Computed values

DFT (r2SCAN) gives ScHfPt$_{4}$In$_{2}$ [P$\bar{6}$m2] a plasma frequency of 4.50 eV, a root-mean-square Fermi velocity of 5.10 ×10⁵ m/s, a ρλ of 13.4 ×10⁻¹⁶ Ω m², a lowest plasma frequency ω$_{p}$ of 3.51 eV, a highest plasma frequency ω$_{p}$ in any direction of 4.92 eV and a resistivity scaling figure of merit ρλ for the best axis of 11.4 ×10⁻¹⁶ Ω m².

PET-OMat-S (machine-learned potential) predicts that SrCu2O2 [I41/amd] (+2% biaxial strain in the (001) plane) has an elastic strain energy of 3.159 meV/atom and a ⟨σ$_{∥}$⟩ (tension positive) of 1.661 GPa.

AM05 gives Li3H3I2ClBr3 [Cm] (+1% biaxial strain in the (001) plane, other dimensions held) an elastic strain energy of 0.363 meV/atom and a ⟨σ$_{∥}$⟩ (tension positive) of 0.232 GPa.

DFT (PBEsol) predicts that Ru substituting for Rh in La6RhCo [R-3] (1 in 4) has a density of states within about 0.4 eV of the Fermi energy of 1.168 states/eV per atom.

DFT (PBEsol) gives a neutral Zn vacancy (site 2 of 5) in Cd2Zn5S6Se [R3m] (42-atom cell) (remark: doubtful) a total magnetic moment per cell of 0.182 μB and a largest atomic spin magnetic moment of 0.036 μB.

DFT (r2SCAN) gives Y$_{2}$MgNi$_{4}$Ge$_{3}$ [P$\bar{4}$m2] (remark: metallic, and in good metals electrons carry most of the heat) a B/G of 2.59, a longitudinal acoustic velocity of 5.20 km/s, a shear sound velocity of 2.63 km/s, a v$_{m}$ of 2.95 km/s, a Θ$_{D}$ of 347 K and a minimum phonon thermal conductivity of 0.91 W/m·K.

DFT (r2SCAN) predicts that Sc$_{2}$NiZn$_{3}$ [R$\bar{3}$m] has a V$_{zz}$(Sc) of 0.47 ×10²¹ V/m², an asymmetry parameter of the electric field gradient at Sc of 0.00, a modulus of the scandium nuclear quadrupole coupling e²Qq/h of 2.48 MHz, a highest Sc NQR frequency of 0.531 MHz, a V$_{zz}$(Ni) of -0.49 ×10²¹ V/m² and an asymmetry parameter of the electric field gradient at Ni of 0.00.

DFT (r2SCAN) gives YInTeO$_{6}$ [P$\bar{3}$1c] (for T = 300 K) a κ$_{ph}$ ∥ a of 10 W/m·K, a lattice thermal conductivity along [010] of 10 W/m·K and a lattice thermal conductivity along the c axis of 7.4 W/m·K.

r²SCAN+rVV10 shifted to the HSE06 gap gives Sr$_{2}$ZnBiP [P2$_{1}$/m] a calculated E$_{onset}$ − E$_{g}$ of 0.12 eV, a direct absorption edge (α = 10 μm⁻¹) of 1.76 eV, an α$_{dir}$(589 nm) of 27 per μm and a photovoltaic efficiency limit of a 0.5 μm film from direct optical transitions of 23.8 %.

DFT (r2SCAN) predicts that Zr$_{3}$Mn$_{2}$Pt [P4/mmm] has a stiffness coefficient c$_{11}$ of 120 GPa, a stiffness coefficient c$_{12}$ of 97.9 GPa, a stiffness coefficient c$_{13}$ of 75.5 GPa, a stiffness coefficient c$_{33}$ of 101 GPa, a stiffness coefficient c$_{44}$ of 44.4 GPa and a stiffness coefficient c$_{66}$ of 39.0 GPa.

DFT (r2SCAN) gives Hf$_{2}$IrAu [P4/mmm] a mean atomic volume of 18.4 Å³/atom.

DFT (r2SCAN) predicts that NbRh$_{5}$Zn$_{4}$ [P4/mmm] has a mean Bader charge on niobium atoms of 1.38 e, a mean Bader charge on rhodium atoms of -0.62 e and a mean Bader charge on zinc atoms of 0.44 e.

DFT (r2SCAN) gives AgIn$_{2}$AlO$_{5}$ [P$\bar{6}$m2] a magnetic moment per atom of 0.00 μB/atom.

r²SCAN + spin-orbit coupling gives negative charge carriers (e⁻) in AgNbO(SeO$_{3}$)$_{2}$ [Cmcm] a Seebeck coefficient S at T = 900 K and doping concentration 1e+18 cm⁻³ of -784 μV/K, a Seebeck coefficient S at T = 900 K and doping concentration 1e+19 cm⁻³ of -586 μV/K, a Seebeck coefficient S at T = 900 K and doping concentration 1e+20 cm⁻³ of -389 μV/K and a Seebeck coefficient S at T = 900 K and doping concentration 1e+21 cm⁻³ of -196 μV/K.

r²SCAN+SOC gives RhCu$_{3}$ (100) [I4/mmm] (5.5 Å thick layer) a γ$_{surf}$ of 1.99 J/m^2.

r²SCAN+rVV10 predicts that Ca$_{2}$Lu$_{2}$CSb$_{2}$ [I4/mmm] has a formation energy per atom of -1.09 eV atom⁻¹.

HISS+SOC predicts that Ba$_{4}$Bi$_{2}$S (001) [C2/m] (8.4 Å thick layer) has a CBM depth below vacuum of 2.24 eV.

DFT (LDA) gives a nanosheet of CaTlSCl (bilayer, one layer rotated by 180°, Tl directly above S) (remark: doubtful) an E$_{vac}$ − E$_{VBM}$ of 7.12 eV.

r²SCAN+rVV10 gives La$_{8}$AsP$_{3}$Te$_{4}$ [R$\bar{3}$m] an occupied As 4p band centre relative to E$_{F}$ of -2.54 eV, a phosphorus 3p occupation number per atom of 3.8, an occupied P 3p band centre relative to E$_{F}$ of -2.62 eV, a tellurium 5s occupation number per atom of 1.6, an occupied Te 5s band centre relative to E$_{F}$ of -11.81 eV and a tellurium 5p occupation number per atom of 4.4.

DFT (r2SCAN) predicts that Ba$_{4}$Ag$_{2}$Au [C2/m] has a stiffness coefficient c$_{46}$ of 2.7 GPa.

M06-SX gives Pb2ScNbO6 [C2/m] a calculated energy gap of 3.63 eV. As measured, Pb2ScNbO6 (alloy, Pm-3m) has a band gap of 3.2 eV (optical absorption edge).

r²SCAN+rVV10 predicts that YbTe [Fm-3m] has a bulk elastic modulus of 45 GPa. As measured, it has a bulk modulus of 46 GPa.

DFT (r2SCAN) gives KSbB$_{2}$O$_{6}$ [Cc] (for T = 300 K) a median group speed of heat-conducting phonon modes of 3.7 km/s.

DFT (r2SCAN) gives Ca$_{2}$ZnAs$_{2}$ [Cmc2$_{1}$] a magnetic moment per atom of 0.00 μB/atom.

DFT (r2SCAN) gives Ti$_{3}$Cu$_{2}$In$_{3}$ [P$\bar{6}$2m] a formation energy per atom of -0.19 eV atom⁻¹.

r²SCAN+rVV10 gives La$_{5}$P$_{4}$Br [I4/m] a first-step aluminum uptake by weight of starting material of 1.0 %.

r²SCAN+rVV10 predicts that a self-localized hole in In$_{2}$TeSe$_{2}$ [I4$_{1}$md] has an E$_{trap}$ of 0.02 eV, a height of the level above the top of the valence band of 0.22 eV and a distortion energy E$_{dist}$ of 0.20 eV.

r²SCAN + spin-orbit coupling predicts that holes in GeF2 [Pnma] has a (PF/τ)_max (300 K) of 19 ×10¹⁰ W/(m K² s), a (PF/τ)_max (600 K) of 31 ×10¹⁰ W/(m K² s) and a (PF/τ)_max (900 K) of 37 ×10¹⁰ W/(m K² s).

r²SCAN+rVV10 gives Ca$_{2}$ScHfBi$_{4}$ [P2/m] a stiffness coefficient c$_{11}$ of 83.8 GPa, a stiffness coefficient c$_{12}$ of 28.8 GPa, a stiffness coefficient c$_{13}$ of 41.9 GPa, a stiffness coefficient c$_{22}$ of 84.0 GPa, a stiffness coefficient c$_{23}$ of 42.1 GPa and a stiffness coefficient c$_{33}$ of 74.6 GPa.

r²SCAN+rVV10 with HSE06 band edges gives P2/c YTaO4(001) on C2/c Nb2O5(100) a valence band offset ΔE$_{v}$ (positive if lower in Nb$_{2}$O$_{5}$) of 0.0495 eV and a conduction band offset ΔE$_{c}$ (positive if lower in Nb$_{2}$O$_{5}$) of 1.58 eV.

DFT (r2SCAN) gives CaLa$_{2}$Au$_{6}$ [P6/mmm] a modulus of the lanthanum nuclear quadrupole coupling e²Qq/h of 15.4 MHz and a highest La NQR frequency of 3.29 MHz.

PBEsol+U gives GdSn [Pm-3m] (on the lattice of LaSn) a calculated energy gap of 0.00 eV.